r²SCAN predicts that SrCa3Rh in Pm (remark: metallic, and in good metals electrons carry most of the heat) has a K/G of 1.95, a P-wave velocity V_P of 3.51 km s⁻¹, a transverse acoustic velocity of 1.94 km s⁻¹, an average speed of sound of 2.16 km s⁻¹, a T_Debye of 196 K and a lower limit of lattice thermal conductivity of 0.38 W m-1 K-1. r²SCAN predicts that Gd2CBr in #194 (remark: metallic, and in good metals electrons carry most of the heat) has a K/G of 1.55, a P-wave velocity V_P of 4.12 km s⁻¹, a transverse acoustic velocity of 2.43 km s⁻¹, an average speed of sound of 2.69 km s⁻¹, a T_Debye of 288 K and a lower limit of lattice thermal conductivity of 0.64 W m-1 K-1. r²SCAN gives Y2PdGe in #11 (remark: metallic, and in good metals electrons carry most of the heat) a K/G of 1.97, a P-wave velocity V_P of 4.75 km s⁻¹, a transverse acoustic velocity of 2.61 km s⁻¹, an average speed of sound of 2.91 km s⁻¹, a T_Debye of 305 K and a lower limit of lattice thermal conductivity of 0.69 W m-1 K-1. r²SCAN predicts that DyIr2B2 in #70 (remark: metallic, and in good metals electrons carry most of the heat) has a K/G of 4.05, a P-wave velocity V_P of 4.65 km s⁻¹, a transverse acoustic velocity of 2.00 km s⁻¹, an average speed of sound of 2.26 km s⁻¹, a T_Debye of 276 K and a lower limit of lattice thermal conductivity of 0.81 W m-1 K-1. r²SCAN gives Ba3WN4 in #61 a K/G of 2.31, a P-wave velocity V_P of 3.52 km s⁻¹, a transverse acoustic velocity of 1.85 km s⁻¹, an average speed of sound of 2.07 km s⁻¹, a T_Debye of 221 K and a lower limit of lattice thermal conductivity of 0.52 W m-1 K-1. r²SCAN gives PdRuF6 in #163 a K/G of 2.13, a P-wave velocity V_P of 3.89 km s⁻¹, a transverse acoustic velocity of 2.09 km s⁻¹, an average speed of sound of 2.33 km s⁻¹, a T_Debye of 296 K and a lower limit of lattice thermal conductivity of 0.81 W m-1 K-1. r²SCAN gives PrMoO4Br in #2 a K/G of 2.64, a P-wave velocity V_P of 4.11 km s⁻¹, a transverse acoustic velocity of 2.06 km s⁻¹, an average speed of sound of 2.31 km s⁻¹, a T_Debye of 256 K and a lower limit of lattice thermal conductivity of 0.63 W m-1 K-1. r²SCAN predicts that lithium strontium orthosilicate in #152 has a K/G of 1.56, a P-wave velocity V_P of 7.07 km s⁻¹, a transverse acoustic velocity of 4.16 km s⁻¹, an average speed of sound of 4.61 km s⁻¹, a T_Debye of 612 K and a lower limit of lattice thermal conductivity of 1.7 W m-1 K-1. r²SCAN gives RbCuPdSe5 in #11 a K/G of 1.91, a P-wave velocity V_P of 2.93 km s⁻¹, a transverse acoustic velocity of 1.63 km s⁻¹, an average speed of sound of 1.81 km s⁻¹, a T_Debye of 182 K and a lower limit of lattice thermal conductivity of 0.39 W m-1 K-1. r²SCAN predicts that Sr4AgZn3 in Pmm2 (remark: metallic, and in good metals electrons carry most of the heat) has a K/G of 2.70, a P-wave velocity V_P of 3.06 km s⁻¹, a transverse acoustic velocity of 1.52 km s⁻¹, an average speed of sound of 1.71 km s⁻¹, a T_Debye of 161 K and a lower limit of lattice thermal conductivity of 0.34 W m-1 K-1. r2SCAN+U+rVV10 predicts that cesium tetraiodoferrate(III) in #14 has a K/G of 2.06, a P-wave velocity V_P of 1.99 km s⁻¹, a transverse acoustic velocity of 1.08 km s⁻¹, an average speed of sound of 1.20 km s⁻¹, a T_Debye of 102 K and a lower limit of lattice thermal conductivity of 0.19 W m-1 K-1. r²SCAN predicts that Ni3Pt2 in #139 (remark: metallic, and in good metals electrons carry most of the heat) has a K/G of 2.52, a P-wave velocity V_P of 4.86 km s⁻¹, a transverse acoustic velocity of 2.48 km s⁻¹, an average speed of sound of 2.78 km s⁻¹, a T_Debye of 355 K and a lower limit of lattice thermal conductivity of 1.0 W m-1 K-1. r²SCAN gives monazite-type calcium sulfate in #14 a K/G of 2.03, a P-wave velocity V_P of 6.31 km s⁻¹, a transverse acoustic velocity of 3.44 km s⁻¹, an average speed of sound of 3.84 km s⁻¹, a T_Debye of 501 K and a lower limit of lattice thermal conductivity of 1.4 W m-1 K-1. When CaSO4 (Cmcm) is measured, the longitudinal speed of sound is 5.63 km/s (from the bulk and shear moduli). When CaSO4 (anhydrite, Cmcm) is measured, the transverse speed of sound is 3.13 km/s (isotropic polycrystalline average). r2SCAN+rVV10 gives LiTcO4·3H2O in #186 a K/G of 1.63, a P-wave velocity V_P of 4.42 km s⁻¹, a transverse acoustic velocity of 2.56 km s⁻¹, an average speed of sound of 2.84 km s⁻¹, a T_Debye of 403 K and a lower limit of lattice thermal conductivity of 1.2 W m-1 K-1. r²SCAN predicts that La4Ni3RuSi4 in #115 (remark: metallic, and in good metals electrons carry most of the heat) has a K/G of 1.90, a P-wave velocity V_P of 3.79 km s⁻¹, a transverse acoustic velocity of 2.11 km s⁻¹, an average speed of sound of 2.35 km s⁻¹, a T_Debye of 255 K and a lower limit of lattice thermal conductivity of 0.59 W m-1 K-1. r²SCAN predicts that HfVO4F in C2/m has a K/G of 3.28, a P-wave velocity V_P of 5.85 km s⁻¹, a transverse acoustic velocity of 2.72 km s⁻¹, an average speed of sound of 3.07 km s⁻¹, a T_Debye of 386 K and a lower limit of lattice thermal conductivity of 1.1 W m-1 K-1.